First-principles data

- Sn₂Ra₃O₇ (I4/mmm, No. 139): hybrid DFT (HSE06) calculated electronic band gap 3.0 eV
- Ti₂Hf₂C (P3̄m1, No. 164): hybrid DFT (HSE06) calculated electronic band gap 0.0 eV
- VFeLaSrO₆ (P1, No. 1): hybrid DFT (HSE06) calculated electronic band gap 2.4 eV
- Ba8HfTi7O24 (I4mm): hybrid DFT (HSE06) calculated electronic band gap 3.4 eV
- Zn₂CdO₃ (R3m, No. 160): hybrid DFT (HSE06) calculated electronic band gap 1.4 eV
- Cu₄Sr₃Si₂ (C2/m, No. 12): DFT (r2SCAN) calculated electronic band gap 0.0 eV
- ordered In₀.₇₅Al₀.₂₅As₀.₅Sb₀.₅ (P3m1, No. 156), P = 2 GPa: HISS+SOC calculated electronic band gap 0.3 eV
- Zr₃La₂O₉ (P1̄, No. 2): hybrid DFT (HSE06) calculated electronic band gap 5.4 eV
- Al₆N₃P₂As (Pmm2, No. 25): rMS-RPBEl calculated electronic band gap 0.0 eV
- Fe₅Ag₃Sr₆O₁₀Se₄ (C222, No. 21): hybrid DFT (HSE06) calculated electronic band gap 1.1 eV
- HfPbSiO₅ (C2/c, No. 15), lattice fixed to that of CaHfSiO₅: hybrid DFT (HSE06) calculated electronic band gap 4.6 eV
- AgSrAs (P6₃/mmc, No. 194): HSE06 with spin-orbit coupling calculated electronic band gap 0.3 eV
- Y₂LaO₄ (Cmcm, No. 63), -0.75% equibiaxial strain in (001): HISS calculated electronic band gap 0.0 eV
- AuAlSeS (P-1): DD-RSH-CAM calculated electronic band gap 1.8 eV
- CeAm2N3 (Immm): hybrid DFT (HSE06) calculated electronic band gap 0.0 eV
- Ti₃Hf₂CN₄ (I4mm, No. 107), -3% equibiaxial strain in (110): optB86b-vdW calculated electronic band gap 0.0 eV
- VZr₁₅O₃₂ (P1, No. 1): hybrid DFT (HSE06) calculated electronic band gap 3.3 eV
- Cd₃PbS₄ (Pm, No. 6), +2.25% biaxial strain in (001), no Poisson relaxation: DFT (r2SCAN) calculated electronic band gap 1.3 eV
- rock salt HfN (Fm3̄m, No. 225): rev-vdW-DF2 calculated electronic band gap 0.0 eV [observed: band gap = 0 eV (a metal, no gap)]
- TiNiAg (I4mm): SCAN+rVV10 calculated electronic band gap 0.0 eV
- KNa2Sb (Fm-3m), +1.6% biaxial strain in the (001) plane, other dimensions held: HSE06@PBE calculated electronic band gap 1.3 eV [observed: unstrained KNa2Sb (Fm-3m): band gap = 1.0 eV]
- CsAmS₂O₈ (P3̄, No. 147): hybrid DFT (HSE06) calculated electronic band gap 3.5 eV
- Ce2VZnAs2O2 (P-4m2): hybrid DFT (HSE06) calculated electronic band gap 0.0 eV
- ordered Sr₀.₅Ca₀.₅P₂ (C2, No. 5), P = 3 GPa: hybrid DFT (HSE06) calculated electronic band gap 0.0 eV